Computed values

DFT-r2SCAN run on Mg2Pt [I4/mcm] finished: E_hull = 0.0 meV/atom, atomisation energy per atom = 3.77 eV/atom, electronic density of states at the Fermi level N(EF) = 0.23 per eV per atom, bare linear specific-heat coefficient γb = 1.65 mJ/(mol K²), mass per unit volume = 7.21 g/cc, SOC-corrected formation energy = -0.718 eV/atom; vs observed: formation enthalpy -195.6 kJ/mol (powder, 298 K, solution calorimetry in tin)
DFT-r2SCAN run on Sr8Ir2In [C2/m] finished: E_hull = 84 meV/atom, atomisation energy per atom = 3.02 eV/atom, electronic density of states at the Fermi level N(EF) = 0.74 per eV per atom, bare linear specific-heat coefficient γb = 19.1 mJ/(mol K²), mass per unit volume = 4.98 g/cc, SOC-corrected formation energy = -0.179 eV/atom
DFT-r2SCAN run on RbCuMnSe2S [P21/m] finished: E_hull = 36 meV/atom, atomisation energy per atom = 3.47 eV/atom, electronic density of states at the Fermi level N(EF) = 0.32 per eV per atom, bare linear specific-heat coefficient γb = 4.50 mJ/(mol K²), mass per unit volume = 4.64 g/cc
DFT-r2SCAN run on hexagonal perovskite Ru₂MgBa₃O₉ finished: constant-volume heat capacity at 50 K = 60 J/(mol K), constant-volume heat capacity at 100 K = 142 J/(mol K), constant-volume heat capacity at 200 K = 248 J/(mol K), constant-volume heat capacity at 298 K = 300 J/(mol K), constant-volume heat capacity at 600 K = 351 J/(mol K), constant-volume heat capacity at 1000 K = 366 J/(mol K)